NaBi3O4Br2 (space group Amm2, orthorhombic) was studied in GGA-PBEsol (remark: doubtful: it relaxed to a cell whose proportions differ from the given one's by over 8%), where its calculated largest eigenvalue gap in the neighborhood of the Fermi level equals 2.191 eV and its calculated energy gap between occupied and unoccupied states equals 2.191 eV.

Oxygen on the fluorine site in scheelite-type LiBiF4 (1 in every 16 substituted) was studied in DD-r2SCANH (remark: doubtful), where its calculated largest eigenvalue gap in the neighborhood of the Fermi level equals 3.925 eV.

Within r2SCANh, arsenic on the nitrogen site (next to 1 Al, 1 Ge and 2 Mg) in MgAl2GeN4 (space group Pm, monoclinic) (1 in every 16 substituted) is found to have a calculated largest eigenvalue gap in the neighborhood of the Fermi level of 1.894 eV and a calculated energy gap between occupied and unoccupied states of 1.894 eV.

Within r²SCAN, sulfur on the oxygen site (next to 2 La and 3 Y) in LaY4LuO9 (space group Cm, monoclinic) (1 in every 27 substituted) is found to have a calculated largest eigenvalue gap in the neighborhood of the Fermi level of 4.064 eV and a calculated energy gap between occupied and unoccupied states of 4.064 eV.

A neutral aluminum self-interstitial in Zn3Al2O6 (space group R3m, rhombohedral) (44-atom simulation cell) was studied in HSE, where its calculated largest eigenvalue gap in the neighborhood of the Fermi level equals 2.051 eV, its calculated energy gap between occupied and unoccupied states equals 0.731 eV, its total spin moment per cell equals 1 Bohr magnetons and its maximum atom-resolved spin moment equals 0.088 Bohr magnetons.

cobalt dicyanamide (CoC4N6) (space group Pnnm, orthorhombic) was studied in HSE12s, where its calculated largest eigenvalue gap in the neighborhood of the Fermi level equals 4.787 eV, its calculated energy gap between occupied and unoccupied states equals 4.787 eV and its maximum atom-resolved spin moment equals 0.908 Bohr magnetons. Experimentally, it has an ordered moment of 2.67 μB (for Co, neutron powder diffraction).

Within M06, a neutral interstitial copper atom in RuGaF6 (space group R-3, rhombohedral) (32-atom simulation cell) (remark: doubtful) is found to have a calculated largest eigenvalue gap in the neighborhood of the Fermi level of 0.776 eV.

Within r2SCAN+rVV10, a neutral Se interstitial in BiSb5Se3Te6 (space group P3m1) (45-atom cell) is found to have a calculated largest eigenvalue gap in the neighborhood of the Fermi level of 0.292 eV and a calculated energy gap between occupied and unoccupied states of 0.292 eV.

Within B3LYP, Zn2SnGeN4 (space group Pmn2_1, orthorhombic) is found to have a calculated largest eigenvalue gap in the neighborhood of the Fermi level of 2.175 eV and a calculated energy gap between occupied and unoccupied states of 2.175 eV.

Sulfur on the tellurium site (site 2 of 5) in SnGe7Se3Te5 (space group Pm, monoclinic) (1 in every 10 substituted) was studied in HISS, where its calculated largest eigenvalue gap in the neighborhood of the Fermi level equals 0.528 eV and its calculated energy gap between occupied and unoccupied states equals 0.528 eV.

ScGaAlN3 (space group Cmc21) was studied in B3LYP, where its calculated largest eigenvalue gap in the neighborhood of the Fermi level equals 4.608 eV and its calculated energy gap between occupied and unoccupied states equals 4.608 eV.

Within MGGAC, Ga2B2P3Sb (space group P1, triclinic) is found to have a calculated largest eigenvalue gap in the neighborhood of the Fermi level of 1.057 eV and a calculated energy gap between occupied and unoccupied states of 1.057 eV.

A neutral Li interstitial in BSF (space group Amm2) (24-atom cell) was studied in N12, where its calculated largest eigenvalue gap in the neighborhood of the Fermi level equals 2.496 eV and its calculated energy gap between occupied and unoccupied states equals 0.000 eV.

Y substituting for Sn in 2H-SnS2 (space group P-3m1) (1 in 9) was studied in HSE06+D3(BJ), where its calculated largest eigenvalue gap in the neighborhood of the Fermi level equals 1.990 eV and its calculated energy gap between occupied and unoccupied states equals 0.000 eV. In the lab, undoped SnS2 (CdI2 type, P-3m1) shows a band gap of 2.22 eV (single crystal, 300 K, indirect, allowed transitions, optical absorption).

molybdenum dinitride (MoN2) (space group P-6m2, hexagonal) was studied in PBE0, where its calculated largest eigenvalue gap in the neighborhood of the Fermi level equals 1.757 eV and its calculated energy gap between occupied and unoccupied states equals 1.757 eV.

Sulfur on the oxygen site in Rb2OsO2F4 (space group C2/m, monoclinic) (1 in every 8 substituted) was studied in PBE0, where its calculated largest eigenvalue gap in the neighborhood of the Fermi level equals 3.245 eV and its calculated energy gap between occupied and unoccupied states equals 3.245 eV.

Bi substituting for V in B-V2O5 (space group C2/c) (1 in 8) was studied in DD-RSH-CAM, where its calculated largest eigenvalue gap in the neighborhood of the Fermi level equals 3.125 eV and its calculated energy gap between occupied and unoccupied states equals 3.125 eV. In the lab, undoped V2O5 (orthorhombic, Pmmn) shows a band gap of 2.24 eV (semiconducting state, below transition temperature).

Within HSE12, substitutional silver (site 1 of 3) in open-framework silicon (Si24) (x_Ag = 2.78%) (remark: doubtful: a hybrid seldom loses a moment, so this one has probably kept a false state from its start) is found to have a calculated largest eigenvalue gap in the neighborhood of the Fermi level of 0.241 eV, a calculated energy gap between occupied and unoccupied states of 0.000 eV, a total spin moment per cell of 0.000 Bohr magnetons and a maximum atom-resolved spin moment of 0.002 Bohr magnetons. Experiment gives undoped Si (Si24, orthorhombic, Cmcm) a band gap of 1.3 eV (direct, approximate value).

Within PBE0, neutral antisite germanium on the tin sublattice (site 1 of 2) in Sn2Ge6Se7Te (space group Pm, monoclinic) (32-atom simulation cell) is found to have a calculated largest eigenvalue gap in the neighborhood of the Fermi level of 1.827 eV and a calculated energy gap between occupied and unoccupied states of 1.827 eV.

Within B3PW91, Pb substituting for Cd in zinc-blende CdS (space group F-43m) (1 in 16) is found to have a calculated largest eigenvalue gap in the neighborhood of the Fermi level of 2.071 eV and a calculated energy gap between occupied and unoccupied states of 2.071 eV. In experiments on undoped CdS (zincblende, F-43m), the band gap is 2.4 eV (300 K, direct).

Al substituting for Zn (3-fold site) in MgZn2WO6 (space group R3) (1 in 8) was studied in GGA-PBEsol, where its calculated largest eigenvalue gap in the neighborhood of the Fermi level equals 2.730 eV and its calculated energy gap between occupied and unoccupied states equals 0.000 eV.

Ag2CrGaO4 (space group C2/m, monoclinic) was studied in HSE, where its calculated largest eigenvalue gap in the neighborhood of the Fermi level equals 2.454 eV, its calculated energy gap between occupied and unoccupied states equals 2.454 eV and its maximum atom-resolved spin moment equals 2.608 Bohr magnetons.

A neutral Ni-on-Mg antisite (site 1 of 3) in Mg5Ni3O8 (space group R-3m) (32-atom cell) was studied in HSE, where its calculated largest eigenvalue gap in the neighborhood of the Fermi level equals 4.839 eV, its calculated energy gap between occupied and unoccupied states equals 4.839 eV, its total spin moment per cell equals 14 Bohr magnetons and its maximum atom-resolved spin moment equals 1.698 Bohr magnetons.

A neutral fluorine vacancy in TeP2O6F2 (space group P-3, trigonal) (33-atom simulation cell) was studied in HSE06+D3(BJ), where its calculated largest eigenvalue gap in the neighborhood of the Fermi level equals 2.417 eV, its calculated energy gap between occupied and unoccupied states equals 2.417 eV, its total spin moment per cell equals 1 Bohr magnetons and its maximum atom-resolved spin moment equals 0.279 Bohr magnetons.

A neutral Cd vacancy (next to 2 S and 2 Se) in Cd3Zn2S3Se2 (space group Imm2) (30-atom cell) was studied in LDA, where its calculated largest eigenvalue gap in the neighborhood of the Fermi level equals 0.983 eV and its calculated energy gap between occupied and unoccupied states equals 0.983 eV.

Strontium on the rubidium site in α-rubidium azide (space group I4/mcm, tetragonal) (1 in every 8 substituted) was studied in HSE, where its calculated largest eigenvalue gap in the neighborhood of the Fermi level equals 4.952 eV and its calculated energy gap between occupied and unoccupied states equals 0.000 eV.

Zr2TiSiO8 (space group Cmm2, orthorhombic) was studied in HSE, where its calculated largest eigenvalue gap in the neighborhood of the Fermi level equals 3.864 eV and its calculated energy gap between occupied and unoccupied states equals 3.864 eV.

galena (PbS) (space group Fm-3m) was studied in WC, where its calculated largest eigenvalue gap in the neighborhood of the Fermi level equals 0.389 eV and its calculated energy gap between occupied and unoccupied states equals 0.389 eV. Experiment gives PbS (Fm-3m) a band gap of 0.39 eV (300 K).

Neutral antisite arsenic on the phosphorus sublattice (site 2 of 4) in In5GaP4As2 (space group P3m1, trigonal) (36-atom simulation cell) was studied in r2SCAN0, where its calculated largest eigenvalue gap in the neighborhood of the Fermi level equals 1.873 eV and its calculated energy gap between occupied and unoccupied states equals 1.873 eV.

Within HSE, lead on the arsenic site (3-fold site) in Cd2GeAs4 (space group Pnma, orthorhombic) (1 in every 16 substituted) (remark: doubtful: the k-points may have missed a band edge, or a crossing of bands) is found to have a calculated largest eigenvalue gap in the neighborhood of the Fermi level of 0.689 eV and a calculated energy gap between occupied and unoccupied states of 0.000 eV.

Within r²SCAN, Se substituting for O (4-fold site) in CaTiO3 (space group Imma) (1 in 24) is found to have a calculated largest eigenvalue gap in the neighborhood of the Fermi level of 1.914 eV and a calculated energy gap between occupied and unoccupied states of 1.914 eV. As measured, undoped CaTiO3 (Pnma) has a band gap of 3.5 eV (approximate value).

Within HSE12, calcium on the strontium site in strontium orthostannate (Sr2SnO4) (space group Cmce, orthorhombic) (1 in every 8 substituted) is found to have a calculated largest eigenvalue gap in the neighborhood of the Fermi level of 5.113 eV and a calculated energy gap between occupied and unoccupied states of 5.113 eV. Measurements on undoped Sr2SnO4 (Cmce) find an optical gap of 4.6 eV (roughly, at an unstated temperature, by optical absorption).